Fe13Si3 (Pm-3m)
functional: r²SCAN
hydrostatic bulk modulus: 162 GPa

SrCu2BS4 (I-42m)
functional: r²SCAN
hydrostatic bulk modulus: 72.9 GPa

BaTi4S8 (R-3m)
functional: r²SCAN
hydrostatic bulk modulus: 40.9 GPa

Ba2LuNbO6 (Fm-3m)
functional: r²SCAN
hydrostatic bulk modulus: 154 GPa

RbZnPO4 (P21)
functional: r²SCAN
hydrostatic bulk modulus: 39.8 GPa

Fe3RhAl4 (P4/mmm)
functional: r²SCAN
hydrostatic bulk modulus: 128 GPa

TiNb2O7 (Cm)
functional: r²SCAN
hydrostatic bulk modulus: 168 GPa

Sn2Te3 (P-1)
functional: r²SCAN+rVV10
hydrostatic bulk modulus: 16.3 GPa

NaScGe2O6 pyroxene
functional: r²SCAN
hydrostatic bulk modulus: 77.4 GPa
measured: bulk modulus = 79 GPa (single crystal, single-crystal X-ray diffraction in a diamond-anvil cell)

Tl2Ta2(HP5O16)(PO4)2 (P21/m)
functional: r²SCAN
hydrostatic bulk modulus: 32.3 GPa

Yb(NH2)2 (I41/amd)
functional: r²SCAN
hydrostatic bulk modulus: 41.3 GPa

V6WAl (Amm2)
functional: r²SCAN
hydrostatic bulk modulus: 189 GPa

SrZr4(PO4)6 (R-3)
functional: r²SCAN
hydrostatic bulk modulus: 60.1 GPa

Hf4C2S (R-3m)
functional: r²SCAN
hydrostatic bulk modulus: 165 GPa